Simulation summary

* GaAlN2 (space group P3m1), +1.2% biaxial strain in the (0001) plane: GGA-PBEsol CBM effective mass 0.23 mₑ
* PbSnP2 (space group R3m): PBE+D3(BJ) CBM effective mass 0.39 mₑ
* AlN, -1% (0001) biaxial strain: GGA-PBE CBM effective mass 0.30 mₑ
* ZnSiN2 (space group R-3m, #166): GGA-PBEsol CBM effective mass 0.43 mₑ
* fluorite-type BaF2, P = 7.5 GPa: GGA-PBEsol CBM effective mass 0.47 mₑ
* wurtzite ZnO (space group P63mc), at 2.5 GPa: r²SCAN CBM effective mass 0.19 mₑ [measured: ZnO (P63mc) at ambient pressure: electron mass 0.24 mₑ]
* Sc2GaN3 (space group I4/mmm, #139): GGA-PBEsol CBM effective mass 0.23 mₑ
* rock-salt CsF, P = 6 GPa: LDA CBM effective mass 0.52 mₑ
* CdMgZn2Se2S2 (space group P3m1), 4 + 4 superlattice: revPBE CBM effective mass 0.14 mₑ
* Sr2ZnN2 (space group I4/mmm, #139), at the lattice parameters of Ca2ZnN2: PBE+D3(BJ) (remark: doubtful) CBM effective mass 1.06 mₑ
* wurtzite BeO (space group P63mc): PW91 CBM effective mass 0.60 mₑ
* half-Heusler HfPtGe (space group F-43m): r²SCAN CBM effective mass 1.00 mₑ
* ordered GeS0.25Se0.5Te0.25 (space group Pm, #6), -1% (001) biaxial strain: r²SCAN CBM effective mass 0.24 mₑ
* antifluorite Li2Se, +0.5% (001) biaxial strain: LDA (remark: doubtful) CBM effective mass 0.37 mₑ
* BaCu2S2 (space group I4/mmm, #139): r2SCAN+rVV10 CBM effective mass 0.28 mₑ
* ThMn2SiAs4 (space group I-42m, #121): r²SCAN CBM effective mass 0.41 mₑ